Calculated properties

LaCrO3 (space group R-3c) by HSE06 => calculated E_g 4.47 eV [lab value: LaCrO3 (Pnma): band gap = 3.21 eV (powder)]
clinopyroxene ZnSiO3 (space group C2/c) by HSE06 => calculated E_g 5.59 eV
orthorhombic AgO5SeV (space group Pbcm) by GW (G0W0 from r²SCAN) => calculated E_g 2.19 eV
monoclinic F8Na2Zn3 (space group C2/m) by r2SCAN => calculated E_g 4.98 eV
SmTiO3Cl (space group C2/m) by HSE06 (remark: 4f levels left out) => calculated E_g 5.00 eV
orthorhombic Al2SSe3Sn2 (space group Fmm2), -3% [010] uniaxial strain by PBEsol => calculated E_g 0.00 eV
rhombohedral As4Ga4InP (space group R3m), (11-20) surface plane, thickness t = 4.0 Å by r2SCAN => calculated E_g 1.93 eV
monoclinic I6InNa2Tl3 (space group C2/m) by r²SCAN+rVV10 => calculated E_g 1.99 eV
orthorhombic Ba8O32RhSr23 (space group Pmmm) by PBE0 => calculated E_g 3.60 eV
orthorhombic Al2LuNi (space group Cmcm), constrained to the LuNiIn2 lattice by LDA => calculated E_g 0.00 eV
triclinic CuF6Ge (space group P-1) by r2SCAN => calculated E_g 1.24 eV
trigonal Bi2CaLi2Sr (space group P-3m1) by PBEsol+D3(BJ) => calculated E_g 0.30 eV
tetragonal AlNi12P3 (space group P4/mmm) by HSE06 => calculated E_g 0.00 eV
tetragonal LaSnTe (space group I4/mmm) by HSE06 => calculated E_g 0.00 eV
Hf3Mn2Ag (space group P4/mmm) by PBEsol+DMFT => calculated E_g 0.00 eV
tetragonal Cl4EuRb2 (space group I4/mmm) by HSE06 => calculated E_g 2.69 eV
monoclinic cesium uranyl chloride (space group C2/m) by HLE16 => calculated E_g 1.54 eV
orthorhombic ordered Cs0.6Na0.4Br (space group Immm) by HSE06 => calculated E_g 5.38 eV
monoclinic C14H10N2OS (space group Pc) by HSE06 => calculated E_g 2.64 eV
triclinic C12H14N4O3 (space group P-1) by HSE06 => calculated E_g 4.85 eV
tetragonal Al2BGaN4 (space group I-4), under biaxial strain of -2% in the (001) plane by HSE06 => calculated E_g 4.46 eV
tetragonal Ba2PbRuS6 (space group P4/mmm), P = 3 GPa by PBEsol+DMFT => calculated E_g 0.00 eV
GaI2 (space group Cm) by HSE06 => calculated E_g 3.07 eV
monoclinic Cl6In3Np (space group P21/c) by r²SCAN+U => calculated E_g 2.49 eV
tetragonal BaCu2O3 (space group I41/amd) by HSE06 => calculated E_g 2.73 eV
monoclinic GaSSeTl (space group C2/m), under uniaxial strain of +3% in the [100] direction, other dimensions fixed by HSE06 => calculated E_g 1.10 eV
NiMnxRh1−xF6 (x = 0.75) (space group R-3), substitutionally disordered alloy by HSE06 => calculated E_g 2.23 eV
orthorhombic ordered TlTe0.5S1.5 (space group Pnma) by HSE06 => calculated E_g 1.86 eV [lab value: smallest direct gap = 1.61 eV (UV/Vis/NIR absorption)]
WMo4Ge10 (space group Fmmm), (010) surface, 8.2 Å film by LDA => calculated E_g 0.00 eV
tetragonal Au2GaY3 (space group P4/mmm), +0.75% [100] uniaxial strain by HSE12s+SOC => calculated E_g 0.00 eV
orthorhombic Cl4Cs2I2V (space group Immm) by HSE06 => calculated E_g 1.34 eV
tetragonal MgNa2S4Sn (space group I-4) by HSE06 => calculated E_g 3.44 eV